Simulation summary

According to DFT-HSE06, LaGa₂Cu₃O₆ (space group C2/m, #12) has an enthalpy of formation of -1.70 eV per atom.
At the DFT-r2SCAN level, MnPd₅Cu₂ (space group I4/mmm, #139) shows an enthalpy of formation of -0.21 eV per atom.
At the DFT (LDA) level, Zn₇Al (space group Fm3̄m, #225) shows an enthalpy of formation of 0.03 eV per atom.
At the DFT-r2SCAN level, CaTiTeO6 (space group Pna21) shows an enthalpy of formation of -2.45 eV per atom.
At the AM05 level, Ti3VC2 (space group R-3m) (remark: doubtful: it includes the strain energy of another functional's geometry) shows an enthalpy of formation of -0.64 eV per atom.
At the DFT-PBEsol level, Hf₂Co₂Ag (space group P4/mbm, #127) shows an enthalpy of formation of -0.28 eV per atom.
According to DFT-r2SCAN, ordered In₀.₂Al₀.₈P₀.₈Sb₀.₂ (space group R3m, #160) has an enthalpy of formation of -0.53 eV per atom.
At the r2SCAN+rVV10 level, Sr₂VS₄ (space group P2₁/m, #11) shows an enthalpy of formation of -1.83 eV per atom.
At the DFT-r2SCAN level, ScCo₂Si₂ (space group I4/mmm, #139) shows an enthalpy of formation of -0.72 eV per atom.
According to DFT-r2SCAN, ErPt3 (space group Pm-3m) has an enthalpy of formation of -1.15 eV per atom. In the lab, it shows a formation enthalpy of -0.97 eV per atom (by direct synthesis calorimetry).
According to DFT-r2SCAN, Yb₅Ru₂O₁₂ (space group C2/m, #12) has an enthalpy of formation of -2.72 eV per atom.
According to PET-OMat-S (machine-learned potential), RuSnPb (space group Ima2, #46) has an enthalpy of formation of 0.08 eV per atom.